We ran PBEsol on B2 AuLu and found that its density is 14.67 g/cm³, its mean distance to the nearest neighbour is 3.012 Å, its lattice constant a is 3.478 Å and its mean distance from the Lu site to its 8 nearest neighbours is 3.012 Å. In the lab, it shows a = 3.495 Å (diffraction). We ran PBEsol on ilmenite CdTiO3 (space group R-3) (+2% biaxial strain in the (0001) plane, other dimensions held) and found that its lowest optical phonon at the zone centre (negative if imaginary) is 104.6 cm⁻¹, its mean electronic relative permittivity is 5.826, its long-wavelength refractive index (mean over directions) is 2.414 and its birefringence (extraordinary less ordinary index) is -0.188. We ran PBEsol on fcc Al (P = 3 GPa) and found that its resistivity at 300 K is 2.1 μΩ cm. Measurements on Al (Fm-3m) at ambient pressure find a resistivity of 2.7 μΩ cm. When δ-HfN (+1.6% [110] uniaxial strain, lateral dimensions fixed) is calculated with PBEsol, the lowest optical phonon at the zone centre (negative if imaginary) is 479.4 cm⁻¹, the electron-phonon coupling constant λ is 0.751 and the electrons' mean free path at 300 K is 5.664 nm. When tetragonal In₂AsN (space group P4̄m2, No. 115) ((001) plane strained biaxially by -3%, remaining dimensions unchanged) is calculated with r2SCAN, the theoretical band gap is 0.00 eV. We ran r2SCAN on Ta3B8 (space group P6/mmm) and found that its shear modulus is 239 GPa and its Young's modulus is 555 GPa. When Hg2PdF4 (space group Immm) is calculated with rev-vdW-DF2, the density is 7.56 g/cm³ and the energy above competing phases is 35 meV/atom. We ran r²SCAN+rVV10, from the Fermi surface on tetragonal SrCaGa₆ (space group I4̄m2, No. 119) and found that its mean plasma frequency is 3.71 eV. When orthorhombic BiF₃ (space group Pnma, No. 62) is calculated with r2SCAN, the volume is 13.9 Å³ per atom. In the lab, BiF3 (Fm-3m) shows a volume of 12.10 Å³/atom (295 K, diffraction). We ran PET-MAD-S 1.6 (machine-learned potential) on marcasite-type RuAs₂ ((001) biaxial strain, ε = -1%) and found that its volume is 16.7 Å³ per atom. As measured, unstrained RuAs2 (Pnnm) has a volume of 16.61 Å³/atom (diffraction). When tetragonal TaMo (space group P4/mmm, No. 123) ((3,3) superlattice) is calculated with PBEsol, the theoretical band gap is 0.00 eV. We ran r2SCAN on orthorhombic BiSI (space group Pmmn, No. 59) and found that its theoretical least direct gap is 1.89 eV. Measurements on BiSI (Pnma) find a smallest direct gap of 1.63 eV (room-temperature photoluminescence peak).